Bi-I was studied in r2SCAN meta-GGA, where its cohesive energy equals 2.28 eV/atom. In the lab, it shows a cohesive energy of 209.2 kJ/mol (sublimation enthalpy, 298 K).

tetragonal Ca2IrNPd (P4/mmm) was studied in r2SCAN meta-GGA (remark: metallic, and in good metals electrons carry most of the heat), where its bulk modulus divided by modulus of rigidity equals 2.30, its longitudinal wave velocity equals 4.58 km s⁻¹, its v_t equals 2.41 km s⁻¹, its mean sound velocity v_m equals 2.69 km s⁻¹, its Debye temperature (Θ_D) equals 302 K and its κ_ph,min equals 0.74 W/m-K.

tetragonal Bi2CaPd9 (P4/mmm) was studied in r2SCAN meta-GGA, where its magnitude of the Bi quadrupole coupling constant equals 4.29 MHz and its highest NQR transition frequency for Bi equals 0.715 MHz.

orthorhombic Cs2LiS4V (Fddd) was studied in r2SCAN+SOC, where its thermopower S (undoped, b direction, 900 K) equals 150 uV/K.

Within r2SCAN+rVV10, orthorhombic Sb2SeY3 (Immm) is found to have a calculated bandgap of 0.00 eV.

Within r2SCAN meta-GGA, the (100) facet of γ-N4Sn3 (outermost layer a half layer of Sn, subsurface 2 N, from the bulk band edges) is found to have a surface ionization potential of 5.66 eV. As measured, N4Sn3 (Fd-3m) has a surface ionisation energy of 5.9 eV (film).

Electrons in Ca4Mg4Fe3H22 (P-43m) was studied in r2SCAN+SOC, where its largest ratio of power factor to scattering time at room temperature equals 8.0 ×10¹⁰ W/(m K² s), its largest ratio of power factor to scattering time at 600 K equals 27 ×10¹⁰ W/(m K² s) and its largest ratio of power factor to scattering time at 900 K equals 49 ×10¹⁰ W/(m K² s).

Within r2SCAN+rVV10, F-43m BeS(110) on P63mc ZnO(10-10) is found to have an ideal work of separation of 0.972 J m⁻², a closest atomic contact across the interface of 1.53 angstrom and a dipole potential step across the interface of 0.537 eV.

A N-on-Se substitution in monoclinic ordered GeSe0.5S0.5 (P21/m) (Δμ at the growth limit of lowest defect ΔH_f) was studied in r2SCAN+rVV10 with HSE06 band edges, where its defect formation energy ΔH_D,q (q = 0, E_F = E_V) equals 2.35 eV and its defect formation energy ΔH_D,q (q = -1, E_F = E_V) equals 2.38 eV.

Within r2SCAN meta-GGA, Fe2NiRh (I4/mmm) is found to have an ε′(633 nm) of 1.1 and an imaginary part of the relative permittivity at 633 nm of 26.

The (100) surface of Ba2FeTaO6 (Fm-3m) (ending in half a plane of Ba2O2 over FeTaO4) was studied in r2SCAN+U, where its outward relaxation of surface O atoms relative to the slab center equals 0.02 angstrom and its outward relaxation of surface Ba atoms relative to the slab center equals -0.16 angstrom.

Within HSE06+SOC, p-type carriers in tetragonal AgCuIn2S4 (I-4) is found to have a thermopower at room temperature for a doping level of 1e+18 cm⁻³ of 600 uV/K, a thermopower at room temperature for a doping level of 1e+19 cm⁻³ of 405 uV/K, a thermopower at room temperature for a doping level of 1e+20 cm⁻³ of 222 uV/K and a thermopower at room temperature for a doping level of 1e+21 cm⁻³ of 73 uV/K.

orthorhombic C7H7I2N (Pbcn) was studied in r2SCAN+rVV10, where its volume equals 12.9 Å3/atom.

Within HSE06+D3, monoclinic GaSbSe2Te (Pm) is found to have a volume of 28.2 Å3/atom.

Within SG4, tetragonal AgPd2Sc3 (P4/mmm) is found to have a calculated bandgap of 0.00 eV.

monoclinic BaGeS3 (P21/c) was studied in r2SCAN+rVV10, where its EFG V_zz (Ba) equals 4.96 ×10²¹ V/m², its Ba-site field-gradient asymmetry parameter equals 0.40, its magnitude of the Ba quadrupole coupling constant equals 28.3 MHz, its highest NQR transition frequency for Ba equals 14.5 MHz, its EFG V_zz (Ge) equals -9.39 ×10²¹ V/m² and its Ge-site field-gradient asymmetry parameter equals 0.81.